In the lab, CoSn2 (I4/mcm) shows a volume of 18.42 Å³/atom (diffraction). PET-OMat-S (machine-learned potential) gives CoSn2 (#140) a volume of 18.6 Å³ per atom.
MACE-MPA-0+D3(BJ) (machine-learned potential) predicts that Sb4Ta2O11 (#2) (+1.5% equibiaxial strain in (001)) has a volume of 14.9 Å³ per atom.
r2SCAN gives Li3Pb2US6 (C2/m) a volume of 22.5 Å³ per atom.
Measurements on CaS (Fm-3m) find a volume of 23.03 Å³/atom (diffraction). LDA predicts that rock-salt CaS (Fm-3m) has a volume of 21.5 Å³ per atom.
SCAN predicts that In2AlPAs2 (#156) (at 1.5 GPa) has a volume of 24.9 Å³ per atom.
r2SCAN predicts that Na3PO3Se (R3c) has a volume of 15.6 Å³ per atom.
r2SCAN+rVV10 gives TlIrOCl4 (C2/m) a volume of 21.6 Å³ per atom.
r2SCAN+rVV10 predicts that Zr2Se5S (Pm) has a volume of 23.4 Å³ per atom.
r2SCAN+U predicts that Ag3NiNbO5 (#2) has a volume of 13.5 Å³ per atom.
r2SCAN predicts that TlHf4Zr2N7 (R-3m) has a volume of 13.3 Å³ per atom.
r2SCAN predicts that SrCaAuAl (#38) has a volume of 29.3 Å³ per atom.
HSE12 predicts that ScGa2Al2N5 (#160) (-0.5% equibiaxial strain in (0001)) has a volume of 11.4 Å³ per atom.
r2SCAN+U gives La3Cu2O7 (#63) a volume of 12.8 Å³ per atom.
mBEEF predicts that Ti6HfAl (#187) (+0.5% equibiaxial strain in (0001)) has a volume of 17.5 Å³ per atom.
r2SCAN gives Sr4CaAg (#123) a volume of 44.6 Å³ per atom.
PBEsol predicts that RhNiCu2Al4 (#44) has a volume of 12.7 Å³ per atom.